DFT results

[r2SCAN] Y2Cu2Ag (P4/mbm, no. 127): reflectivity at 450 nm = 33 %, reflectivity at 550 nm = 55 %, reflectivity at 633 nm = 65 %, reflectivity at 650 nm = 66 %
[r2SCAN] Cd2Mg2STe3 (Pmm2): electron band mass = 0.17 m_e
[HSE06+D3] In3GaTe2Se2 (Pm, no. 6) (remark: doubtful: the cell may not be fully relaxed): c = 9.176 Å, density = 5.261 g/cm³, average interlayer spacing = 8.913 Å
[r2SCAN and r2SCAN+rVV10] Ca4BiSbO (I4mm, no. 107): maximum Pockels coefficient r_max = 2.39 pm/V, (n³r)_max = 57.9 pm/V, max. EO figure of merit n³r/εr (εr parallel to the field) = 2.49 pm/V
[r2SCAN with HSE06 band edges] NbAl3 on ZnTe(110) (remark: this method failed its lab check): Schottky barrier height for electrons = 1.07 eV, Schottky barrier height for holes = 0.88 eV
[r2SCAN+rVV10, without spin-orbit coupling, over all directions] monoclinic ZrMo2O8 (C2/c, no. 15): electron band mass = 2.08 m_e
[r2SCAN] Rb5GaCl6 (C2/m, no. 12): electronic band gap at the r2SCAN level without SOC = 4.65 eV
[r2SCAN] elpasolite K2NaInF6: E_hull = 10 meV/atom, atomisation energy per atom = 4.04 eV per atom, density = 3.52 g/cm³
[PBEsol] Cs2CaMgBi2 (P-4m2, no. 115): average volume per atom = 40.3 A^3/atom
[PBEsol] gamma-Ag2WO4 (Fd-3m, no. 227): computed energy band gap = 1.47 eV [observed: band gap 3.21 eV (powder, diffuse reflectance)]
[GW (G0W0 from r2SCAN)] wurtzite ZnS (P63mc, no. 186): computed Eg^dir = 3.77 eV, VBM quasiparticle weight Z = 0.78, quasi-particle pole strength at the conduction band bottom = 0.82, computed band gap including spin-orbit coupling = 3.75 eV, computed minimum direct band gap with spin-orbit coupling = 3.75 eV [observed: band gap 3.91 eV (2H, 2 K, gap at Gamma), band gap 3.87 eV]
[PBEsol] MnP (Pnma, no. 62): K0 = 210 GPa [observed: bulk modulus 116 GPa (MnP-type orthorhombic, high-pressure diffraction)]
[r2SCAN with spin–orbit coupling] Tl4O3 (P21/m, no. 11), holes (remark: The undoped crystal's own electrons and holes change the coefficient by 10 μV/K or more up to 10¹⁸ per cm³ at 900 K, and the second set's often at heavier doping and lower temperature too. Those values hang on the gap, and on giving electrons and holes the same relaxation time. r2SCAN usually makes a gap too narrow. HSE06 gives these bands a gap of 1.19 eV): maximum PF/τ at room temperature = 8.8 ×10¹⁰ W/(m K² s), maximum PF/τ at 600 K = 22 ×10¹⁰ W/(m K² s)
[BLYP+D3(BJ)] KNaCaSn (F-43m, no. 216): ΔEf = -0.49 eV per atom
[HSE06] CsNa2AsO4 (I-42m, no. 121): average volume per atom = 17.0 A^3/atom
[r2SCAN] MgPt3In5 (C2/c, no. 15): Pt 5d partial density of states at the Fermi level per eV per Pt atom = 0.23, In 5s partial density of states at the Fermi level per eV per In atom = 0.079, In 5p partial density of states at the Fermi level per eV per In atom = 0.45
[PBE0-1/3] Cs5CoSeO2 (P4/mmm, no. 123): maximum site-projected spin moment = 1.958 μ_B
[PET-OMat-S (machine-learned potential)] MoNi6Al (P4/mmm, no. 123): lowest q = 0 optical phonon frequency ν_opt (minus sign if imaginary) = 155.5 1/cm
[HSE06] MnPtSe4 (C2/m, no. 12): computed energy band gap = 0.00 eV
[r2SCAN+rVV10] KLiMgBr4 (P21/m, no. 11): average Bader volume of K = 22.5 Å3, average Bader volume of Li = 4.0 Å3, average Bader volume of Mg = 6.5 Å3, average Bader volume of Br = 43.2 Å3
[r2SCAN] Ta4GaAlB2 (P-6m2, no. 187): average Bader volume of Ta = 14.8 Å3, average Bader volume of Ga = 19.2 Å3, average Bader volume of Al = 17.9 Å3, average Bader volume of B = 11.6 Å3
[r2SCAN] NbRuRhSn (I-4m2, no. 119): 4d orbital population per Nb atom (occupied states) = 4.1, normalized first moment of the occupied Nb 4d projected density of states about EF = -3.37 eV, 4d orbital population per Ru atom (occupied states) = 7.4, normalized first moment of the occupied Ru 4d projected density of states about EF = -2.73 eV, 4d orbital population per Rh atom (occupied states) = 8.3, normalized first moment of the occupied Rh 4d projected density of states about EF = -3.25 eV
[r2SCAN] MnCoPtZn (F-43m, no. 216): L* value = 78, a* = 2, b* value = -1, C* = 2
[r2SCAN] DyAgSe2 (I41md), (101) surface: surface formation energy = 0.38 J/m^2